Simulation summary

## Li2NiSn [F-43m]
r²SCAN+rVV10 results
shear modulus: 42 GPa
Young's modulus: 105 GPa

## TiZr3S8 [R-3m, #166]
r²SCAN and r²SCAN+rVV10 results
electronic permittivity: 8.93
ionic permittivity: 49.4
refractive index: 2.99
birefringence: 1.084
reflectance below the gap: 0.249
electronic polarisability: 46.9 Å³ per formula unit

## Fe2Sc2B2C [C2/m, #12]
DFT (r2SCAN) results
field gradient Vzz (Sc): -1.63 ×10²¹ V/m²
field gradient's asymmetry (Sc): 0.50
quadrupole coupling size (Sc): 8.65 MHz
highest NQR line (Sc): 1.80 MHz
field gradient Vzz (Fe): -1.82 ×10²¹ V/m²
field gradient's asymmetry (Fe): 0.58

## MnK6S4 [P6_3mc, #186]
r²SCAN+rVV10 results
rms displacement along one axis at 0 K (K): 0.065 Å
rms displacement along one axis at 0 K (Mn): 0.050 Å
rms displacement along one axis at 0 K (S): 0.060 Å

## Tb7PtI12 [R-3]
r²SCAN+rVV10 results
remark: has imaginary modes
most imaginary phonon frequency: -40 cm-1

## Mo5Ta4 [I4/mmm, #139]
DFT (r2SCAN) results
volume: 16.6 Å³ per atom

## Ge7C [Amm2, #38], ε_biax = +0.8% in the (001) plane
PET-MAD-S 1.6 (machine-learned potential) results
lowest optical phonon at the zone centre (negative if imaginary): 64.25 cm⁻¹

## Ga2MgO4 [R3m, #160], temperature: 300
Boltzmann equation in PET-MAD, on a structure that the potential relaxed and DFT didn't results
mean lattice thermal conductivity at 300 K by the Boltzmann equation in a learned potential: 17.51 W/(m K)
mean lattice thermal conductivity with one isotope of each element at 300 K by the Boltzmann equation in a learned potential: 17.70 W/(m K)
mean width of the phonons, as a share of their frequency, at 300 K by the Boltzmann equation in a learned potential: 1.40 %
share of the lattice thermal conductivity that is tunnelling between modes at 300 K by the Boltzmann equation in a learned potential: 4.00 %
share of the heat-carrying phonons' scattering that is by four-phonon collisions at 300 K by the Boltzmann equation in a learned potential: 5.0 %
free path beyond which half of the heat is carried at 300 K by the Boltzmann equation in a learned potential: 118.6 nm
experiment: Ga2MgO4 (spinel, Fd-3m): thermal conductivity 16.26 W/(m K) (single crystal, 298 K)

## ferroelectric orthorhombic hafnium oxide (100)/barium sulfide (100)
r²SCAN+rVV10 results
work of separation: 0.714 J/m²
shortest distance across: 2.59 Å
interface dipole: 1.82 eV

## CdGdCsSe3 [Cmcm, #63]
DFT (r2SCAN) results
volume: 32.5 Å³ per atom
experiment: volume 31.48 Å³/atom (153 K, diffraction)

## orthorhombic Zr2WO12P2 (100) surface, O termination above O, O and P, from the bulk band edges
hybrid DFT (HSE06) results
surface ionization energy: 9.32 eV

## C2/m NbAs2(20-1) on Pnma InSbS3(001)
r²SCAN+rVV10 results
shortest distance across: 2.54 Å
interface dipole: 0.24 eV